1. Cu1 Mo6 Pt1 (No. 200): LDA (VWN) N(E) within ~0.2 eV of E$_{F}$ 0.844 states/eV per atom
2. TaPdTe2 (P21/c): r²SCAN+rVV10 number of electrons in occupied 5p states per Te atom 4.2, normalized first moment of the occupied Te 5p projected density of states about E$_{F}$ -3.57 eV
3. Cd1 In1 Li1 Se4 Sr1 (No. 82): a fit to the RPA's screening (on r²SCAN's bands) range-separation parameter 1.18 Å⁻¹
4. K3BiF8 (C2/c): r2SCAN meta-GGA number of electrons in occupied 3p states per K atom 6.0, mean energy of the filled potassium 3p states measured from the valence band edge -9.34 eV, number of electrons in occupied 6s states per Bi atom 1.0, mean energy of the filled bismuth 6s states measured from the valence band edge -7.90 eV, number of electrons in occupied 6p states per Bi atom 0.8, mean energy of the filled bismuth 6p states measured from the valence band edge -3.50 eV
5. Cl15 Mn1 Pa6 (No. 42): HSE06 hybrid DFT calculated minimum direct band gap 0.77 eV
6. Nb1 S1 (No. 187), +1.5% equibiaxial strain in (0001): DFT-LDA cell volume per atom 15.1 Å3/atom [experiment: unstrained Nb1 S1 (P-6m2): volume = 15.55 Å³/atom (diffraction)]
7. MnPt14Sn (P4/mmm): HSE06 hybrid DFT calculated band gap 0.00 eV
8. C$_{2}$H$_{4}$CdCl$_{2}$N$_{4}$ (No. 14): HSE06 hybrid DFT calculated band gap 5.68 eV
9. Sc3AlO6 (R-3), at 600 K: r2SCAN meta-GGA wavenumber below which modes carry 50% of the heat in a polycrystal with 100 nm grains 128 cm-1, wavenumber below which modes carry 90% of the heat in a polycrystal with 100 nm grains 282 cm-1
10. Br1 Cl2 I1 (No. 2), external pressure of 8 GPa: DFT-LDA lowest optical phonon frequency at Γ (imaginary shown as negative) 56.45 cm-1
11. BN (F-43m), C on B's site next to a vacancy of B: HSE06 hybrid DFT total spin moment for q = +1 3 μ_B, total spin moment for q = 0 2 μ_B, total spin moment for q = -1 1 μ_B, total spin moment for q = -2 0 μ_B
12. Ta2Mo2S5Se3 (P3m1), neutral S-on-Se antisite (site 2 of 3), 48-atom cell, from the pure elements: r²SCAN+SOC (remark: doubtful: it includes the strain energy of another functional's geometry) formation enthalpy -0.39 eV
13. HfWSi2C4 (P3m1), P3m1 order with 30% unlike pairs: vdW-DF2 N(E) within ~0.4 eV of E$_{F}$ 0.331 states/eV per atom
14. YPt$_{2}$(110)/cubic ZnS(110) junction: r²SCAN+rVV10 closest atomic contact across the interface 2.31 angstrom, interface dipole potential -0.401 eV
15. Bi4 Ir6 O19 (No. 197), neutral O vacancy, O-rich growth conditions: r2SCAN meta-GGA formation enthalpy 2.16 eV
16. KNBr (C2/m): r²SCAN+rVV10 heat of formation -1.28 eV atom⁻¹